Computed values

Formula, Symmetry, System, Functional, Volume [Å³/atom], measured
monoclinic C10H8N2S2, P2_1/c, pressure: 1 GPa, HSE06+D3, 10.2, "C10H8N2S2 (P21/c) at ambient pressure: volume 10.94 Å³/atom (153 K, diffraction)"
Na2Au2SeS, Amm2, -, r²SCAN, 24.2, -
hexagonal Ti2CP, P6_3/mmc, -, r²SCAN, 12.6, -
monoclinic Au2Pd8Te, C2/m, -, GGA-PBEsol, 15.5, -
orthorhombic AuPdW4Ta2, Pmma, -, r²SCAN, 16.4, -
hexagonal GaTiB, P-6m2, (0001) in-plane biaxial strain of -0.5%, r²SCAN, 12.1, -
orthorhombic Al5ZnSc6, Cmmm, -, r2SCAN+D3(BJ), 18.7, -
hexagonal BiAlCu, P6_3mc, -, vdW-DF3-opt2, 21.5, -